compound & symmetry & system & theory & remark & result & experimental value \\
\hline
Cs2Ta2Te3Se3 & C2 & - & r2SCAN+rVV10 & - & ρ 6.24 g/cm³; cohesive energy per atom 4.34 eV/atom; total DOS at the Fermi energy 0.223 per eV per atom & - \\
V2SiO6 & Cm & - & r2SCAN+U & - & magnetization M 0.00 μ_B/atom & - \\
MoNb3S7Se & R3m & - & r2SCAN+rVV10 & metallic, and in good metals electrons carry most of the heat & B/G 1.73; speed of longitudinal sound waves 4.44 km s⁻¹; shear wave velocity 2.53 km s⁻¹; average sound velocity 2.82 km s⁻¹; T_Debye 311 K; minimum lattice thermal conductivity 0.73 W/mK & - \\
C12H12Cl4N2O2Pu & P-1 & - & r2SCAN+rVV10 & - & Pu spin moment magnitude (with SOC) 1.47 μB; net μ_spin (SOC) 1.85 μB per formula unit & - \\
GaMn2Si & I4mm & - & r²SCAN & - & formation energy -0.12 eV/atom & - \\
bixbyite In2O3 & - & - & HSE & - & ε(0) 10.5 & - \\
NiAuSn & I4/mmm & -0.75% uniaxial strain along [100] & SevenNet-0 (machine-learned potential) & - & mean atomic volume 17.8 Å³ per atom & - \\
CdPbSnTe3 & Imm2 & - & PET-OMAD-S (machine-learned potential) & - & mean atomic volume 30.4 Å³ per atom & - \\
GeNa2O6Te & P-31c & - & an optimally tuned hybrid (PBE-based, with a spin-orbit correction) & - & calculated E_g,dir − E_g,fund (OT hybrid functional) 0.06 eV & - \\
LaPt9Sr2 & R-3m & - & r²SCAN & - & worst-axis ρ_0λ 29.4 ×10⁻¹⁶ Ω m² & - \\
Zr3AlC4 & Pm-3m & - & r²SCAN & - & calculated band gap 0.00 eV & - \\
TiPdPtCu & F-43m & - & r²SCAN & - & Im ε_inter at ħω = 0.5 eV 78; Im ε_inter at ħω = 0.75 eV 61; Im ε_inter at ħω = 1 eV 16; Im ε_inter at ħω = 1.25 eV 14; Im ε_inter at ħω = 1.5 eV 20; Im ε_inter at ħω = 2 eV 21 & - \\
CoRu2Sc4Sn & R-3m & Ru-99 Mossbauer data & r²SCAN & - & Ru isomer shift δ (vs. Ru metal) -0.02 mm/s; nuclear quadrupole coupling constant of ruthenium -0.07 mm/s; EFG V_zz (Ru) -0.89 ×10²¹ V/m²; electric field gradient asymmetry η at the ruthenium nucleus 0.00 & - \\
CeK2O8P2 & I4_1/amd & using the r²SCAN-relaxed structure & LC-ωPBE & - & calculated minimum direct energy gap 8.42 eV & CeK2O8P2 (P21/c): band gap = 2.46 eV (optical absorption) \\
ordered Mg0.4Cd0.6S & R-3m & (10-10)-plane biaxial strain: +1% & r²SCAN & without LO-TO splitting & highest Γ-point phonon frequency 361 cm^-1 & - \\
ordered K0.5Na0.5MgSi2O5F & C2/m & - & r²SCAN & - & mean atomic volume 12.1 Å³ per atom & volume = 12.02 Å³/atom (diffraction) \\
BiCl6LiPb & P-31c & - & r2SCAN shifted to the HSE06 gap+SOC & - & calculated absorption onset relative to the band gap 0.09 eV; photon energy at which the direct absorption coefficient reaches 10 μm⁻¹ 3.49 eV; coefficient of direct absorption for 589 nm light 0.00 per μm; ideal solar cell efficiency for a 0.5 μm thick absorber with direct absorption only 6.8 % & - \\
K2NpGeSe4 & P2/m & - & r2SCAN+rVV10 shifted to the HSE06 gap & - & zero-frequency electronic refractive index 2.65; electronic dielectric constant 7.01; n at 589 nm 2.97; zero-frequency electronic birefringence Δn(0) 0.419; birefringence Δn at 589 nm 0.826; photon energy at which the direct absorption coefficient reaches 1 μm⁻¹ 1.46 eV & - \\
Ca2O4Sn & Pbam & (001)-plane biaxial strain: -1.5% & HISS & - & lowest optical-branch frequency at the BZ center (negative for an imaginary mode) 113.2 cm^-1 & - \\
Cd3ZnTe4 & P-43m & - & GGA-PBEsol & - & mean atomic volume 32.5 Å³ per atom & - \\
O4SiZn2 & I-42m & - & r²SCAN & - & bulk modulus B_0 113 GPa & - \\
AlK2NaO3 & Cmme & - & r²SCAN & - & mean atomic volume 15.2 Å³ per atom & - \\
ordered Sn0.5Ge2.5Pb & R3m & - & PET-MAD-S 1.6 (machine-learned potential) & - & lowest optical-branch frequency at the BZ center (negative for an imaginary mode) 29.42 cm^-1 & - \\
ZnBr2 & I41/acd & - & r2SCAN+rVV10 and r2SCAN & - & electron Fröhlich parameter α_e 1.40; polaronic binding energy of a conduction electron 32 meV; polaronic electron mass 0.43 m_0; hole Fröhlich parameter α_h 3.41; binding energy E_pol of a hole polaron 79 meV; effective longitudinal optical phonon frequency 22 meV & - \\